First-principles data

Crystal; Symmetry; Case; Functional; Result; experiment
ZnGa2Se2Te2; P1; -; r²SCAN+D3(BJ)-ATM; "direction-averaged optical dielectric constant 7.929; directionally averaged long-wavelength refractive index 2.816"; -
Na3Mg2SbSe6; C2/m; -; r2SCAN; "Sb quadrupolar coupling magnitude 10.1 MHz; highest nuclear quadrupole resonance frequency of antimony 2.94 MHz"; -
Sc5AsS5; C2/m; -; r2SCAN; stiffness matrix element C46 -0.9 GPa; -
HfTiZnIn; P4mm; -; r2SCAN; "V_zz(Hf) 12.8 ×10²¹ V/m²; EFG asymmetry parameter η at the Hf site 0.00; Hf quadrupolar coupling magnitude 1046 MHz; highest nuclear quadrupole resonance frequency of hafnium 224 MHz; V_zz(Ti) 0.84 ×10²¹ V/m²; EFG asymmetry parameter η at the Ti site 0.00"; -
CmBr3; Cmcm; -; r²SCAN+rVV10; "m_e*[100] 5.6 mₑ; effective electron mass in the b direction 11 mₑ; m_e*[001] 34 mₑ"; -
CaCl2-type calcium dibromide; Pnnm; -; r²SCANh; computed band-gap energy 5.94 eV; -
Ta2Co3Ni2; C2/m; -; r2SCAN; "(ρλ)_max (worst transport axis) 20.7 ×10⁻¹⁶ Ω m²; charge-current spin polarization P_j 26 %"; -
Ca3NiAl3Si2; P-62m; -; r2SCAN; "PDOS(E_F) of calcium 3d orbitals per eV per atom of Ca 0.27; PDOS(E_F) of nickel 3d orbitals per eV per atom of Ni 0.24; PDOS(E_F) of aluminum 3p orbitals per eV per atom of Al 0.32; PDOS(E_F) of silicon 3p orbitals per eV per atom of Si 0.36"; -
KZnBe3F9; P-6c2; -; r2SCAN; "max. EO coefficient r_ij 0.41 pm/V; maximum n³r 1.03 pm/V; maximum electro-optic figure of merit n³r/ε (ε along the field) 0.24 pm/V"; -
NaYb(BH4)4; C2/c; -; r2SCAN; net magnetization 0.05 μB/atom; -
Nb3Zn2N; P4132; -; r2SCAN; E_form -0.67 eV per atom; -
KTl2MnBr6; P-1; -; r²SCAN with spin–orbit coupling; "magnetocrystalline anisotropy constant 0.19 MJ/m³; magneto-crystalline anisotropy energy E_MCA 0.38 meV per magnetic atom; spin magnetisation 0.14 T"; -
Hf4GeP7; Pm; -; r2SCAN; E_form -0.96 eV per atom; -
ordered In0.25Ga0.75N; R3m; -; r2SCAN; "frequency of the lowest Γ-point optical mode (negative values denote imaginary frequencies) 76.16 cm^-1; average κ_L at 300 K 73.66 W/mK; phonon thermal conductivity perpendicular to the c-axis at 300 K 89.47 W/mK; Tr(κ_L)/3 at 300 K with zero isotopic mass variance 83.20 W/mK"; In0.25Ga0.75N (alloy, P63mc): thermal conductivity = 2.8 W/(m K) (film, 608 nm, 295 K, time-domain thermoreflectance)
MnAl6; Cmcm; (110) surface, ending in Al over 2 Al; r2SCAN; local magnetic moment of the topmost Mn atoms 2.68 μB; -
Ba3LaO4; C2/m; -; HSE06; "density of states within about 0.2 eV of the Fermi energy 0.213 states/eV per atom; polycrystalline shear modulus in the Voigt-Reuss-Hill approximation 43.31 GPa; E_Hill 110.5 GPa; Poisson's ratio (Voigt–Reuss–Hill average) 0.276; longitudinal acoustic velocity (polycrystalline average) 4.659 km/s; polycrystalline transverse sound velocity 2.592 km/s"; -